Computed values

1. Fe4 Ga1 Ge3 (R3): DFT (PBEsol) unit-cell parameter a 6.487 Å, unit-cell edge length c 8.068 Å, theoretical density 8.658 g/cm^3, mean distance to the closest neighbouring atom 2.348 Å
2. TiRh (P4/mmm): r2SCANh unit-cell parameter a 2.945 Å, unit-cell edge length c 6.818 Å; vs measured: a = 2.988, c = 3.35 Å (diffraction)